Simulation summary

CaCN2 (space group R-3m), +4.5% uniaxial strain along [0001]; revPBE; calculated smallest direct gap: 4.006 eV
BeZnSe$_{2}$ (space group P3m1, no. 156); PBEsol; calculated smallest direct gap: 2.196 eV
Al$_{2}$AsSb (space group P$\bar{4}$m2, no. 115), uniaxial ε_[001] = +2.4%, ε$_{⊥}$ = 0; HSE06; calculated smallest direct gap: 1.387 eV
Ga3Te2Se, sheet; PBE0@PBE; calculated smallest direct gap: 2.712 eV
GaAlN2 (space group P3m1), +0.5% biaxial strain in the (0001) plane; HSE06@PBE; calculated smallest direct gap: 3.928 eV
CoPS$_{4}$, 2D slab; HSE06; calculated smallest direct gap: 2.569 eV
LiO3Br (space group R3m); GW (G₀W₀@LDA); calculated smallest direct gap: 6.434 eV
ZnS (space group F-43m), on the lattice of ZnSe; PBE; calculated smallest direct gap: 1.305 eV [measured: unstrained ZnS (zincblende, F-43m): band gap = 3.8 eV (direct)]
rutile TiO$_{2}$ (space group P4$_{2}$/mnm, no. 136); GW (G₀W₀@PBE); calculated smallest direct gap: 3.206 eV [measured: smallest direct gap = 3.2 eV (rutile)]
NaInO$_{2}$ (space group R$\bar{3}$m, no. 166); PBE; calculated smallest direct gap: 0.879 eV [measured: NaInO2 (rhombohedral delafossite, R-3m): band gap = 3.9 eV (powder, diffuse reflectance spectroscopy)]
PbZnTe$_{2}$ (space group P6$_{3}$mc, no. 186), 2D slab, 2 ML; LDA; calculated smallest direct gap: 1.227 eV
Ba2ZrTiO6 (space group Fm-3m); HSE06; calculated smallest direct gap: 3.706 eV
ScYAl2N4 (space group P4mm); GW (G₀W₀@PBE); calculated smallest direct gap: 1.194 eV
TeSe (space group C2, no. 5), C2 configuration, 100% heteroatomic pairs; HSEsol; calculated smallest direct gap: 0.563 eV [measured: Se0.5Te0.5 (alloy, P3121): optical gap = 0.75 eV (approximate, nominal composition, optical absorption)]
KTaO3 (space group Pm-3m), -3.6% biaxial strain in the (001) plane; r2SCAN; calculated smallest direct gap: 3.252 eV [measured: unstrained KTaO3 (Pm-3m): smallest direct gap = 4.35 eV (single crystal, spectroscopic ellipsometry)]
KNaH2S2 (space group Pm), -1% biaxial strain in the (001) plane; PBE; calculated smallest direct gap: 2.890 eV
hawleyite (CdS), (111) biaxial strain, ε = +2%; PBE0; calculated smallest direct gap: 2.700 eV [measured: unstrained CdS (sphalerite, F-43m): band gap = 2.42 eV (298 K)]
HgZn$_{2}$S$_{3}$ (space group P3m1, no. 156); PBEsol; calculated smallest direct gap: 0.650 eV
hexagonal La$_{2}$O$_{2}$S; PBE; calculated smallest direct gap: 3.467 eV
Sn$_{2}$GeSeTe$_{2}$ (11$\bar{2}$0) surface (space group P3m1, no. 156), film thickness 4.3 Å; HSEsol; calculated smallest direct gap: 1.493 eV
Sb$_{4}$S$_{3}$Se$_{3}$ (space group P2$_{1}$/m, no. 11); LDA; calculated smallest direct gap: 0.836 eV [measured: Sb4S3Se3 (alloy, Pnma): band gap = 1.33 eV (nanostructure, optical absorption)]
LiCoSe$_{2}$ (space group R$\bar{3}$m, no. 166); PBEsol; calculated smallest direct gap: 0.569 eV
Y$_{2}$ScGaN$_{4}$ (space group R$\bar{3}$m, no. 166); PBEsol; calculated smallest direct gap: 1.349 eV
cubic Mg$_{2}$Si; GW (G₀W₀@PBE); calculated smallest direct gap: 2.453 eV [measured: smallest direct gap = 2.17 eV (roughly, at 77 K, by reflectivity)]